Calculated properties

Q: What does r2SCAN meta-GGA give for CaSi2O5 (space group P-1)?
A: The volume at 300 K is 10.45 Å³/atom, the density at 300 K is 3.50 g/cm³, the static bulk modulus is 119 GPa, the bulk modulus at 0 K is 116 GPa, the bulk modulus at 300 K is 115 GPa and the heat capacity at constant pressure at 300 K is 128.8 J/(mol K).
Measurements on CaSi2O5 (C2/c) find a volume of 10.00 Å³/atom (diffraction). Measurements on CaSi2O5 (titanite structure, A2/a, C2/c) find a bulk modulus of 178.2 GPa (isothermal, high-pressure phase, K' fixed at 4, high-pressure X-ray diffraction).

Task: estimate the r2SCAN meta-GGA result for AlLaBaO4 (space group P2_12_12_1, No. 19).
Answer: volume at 300 K 15.14 Å³/atom, density at 300 K 5.75 g/cm³, static bulk modulus 113 GPa, bulk modulus at 0 K 110 GPa, bulk modulus at 300 K 107 GPa and heat capacity at constant pressure at 300 K 141.4 J/(mol K)

Q: What does r2SCAN meta-GGA give for Cr2MnS4 (space group C2/m, No. 12)?
A: The volume at 300 K is 17.64 Å³/atom, the density at 300 K is 3.86 g/cm³, the static bulk modulus is 70 GPa, the bulk modulus at 0 K is 69 GPa, the bulk modulus at 300 K is 67 GPa and the heat capacity at constant pressure at 300 K is 157.5 J/(mol K).
In the lab, Cr2MnS4 (Fd-3m) shows a volume of 18.45 Å³/atom (diffraction).

Task: estimate the r2SCAN meta-GGA result for L12 Pt3Ti (space group Pm-3m, No. 221).
Answer: volume at 300 K 15.21 Å³/atom, density at 300 K 17.28 g/cm³, static bulk modulus 258 GPa, bulk modulus at 0 K 255 GPa, bulk modulus at 300 K 248 GPa and heat capacity at constant pressure at 300 K 98.8 J/(mol K)
Experiment gives Pt3Ti (Pm-3m) a volume of 14.80 Å³/atom (diffraction).

Q: What does r2SCAN meta-GGA give for Zn4SeS3 (space group P-43m, No. 215)?
A: The volume at 300 K is 20.52 Å³/atom, the density at 300 K is 4.42 g/cm³, the static bulk modulus is 75 GPa, the bulk modulus at 0 K is 74 GPa, the bulk modulus at 300 K is 73 GPa and the heat capacity at constant pressure at 300 K is 184.0 J/(mol K).

Q: What does r2SCAN meta-GGA give for Al4TiO8 (space group C2/m)?
A: The volume at 300 K is 10.27 Å³/atom, the density at 300 K is 3.53 g/cm³, the static bulk modulus is 179 GPa, the bulk modulus at 0 K is 175 GPa, the bulk modulus at 300 K is 174 GPa and the heat capacity at constant pressure at 300 K is 216 J/(mol K).

Q: What does r2SCAN meta-GGA give for Co3Fe (space group P4/mmm, No. 123)?
A: The volume at 300 K is 11.28 Å³/atom, the density at 300 K is 8.56 g/cm³, the static bulk modulus is 203 GPa, the bulk modulus at 0 K is 199 GPa, the bulk modulus at 300 K is 195 GPa and the heat capacity at constant pressure at 300 K is 93.6 J/(mol K).

Q: What does r2SCAN meta-GGA give for epsilon-SnAg3?
A: The volume at 300 K is 19.23 Å³/atom, the density at 300 K is 9.55 g/cm³, the static bulk modulus is 88 GPa, the bulk modulus at 0 K is 86 GPa, the bulk modulus at 300 K is 78 GPa and the heat capacity at constant pressure at 300 K is 105.2 J/(mol K).
Experiment gives SnAg3 (Pmmn) a volume of 18.49 Å³/atom (diffraction) and a density of 9.93 g/cm³ (Cu3Ti type (oP8)).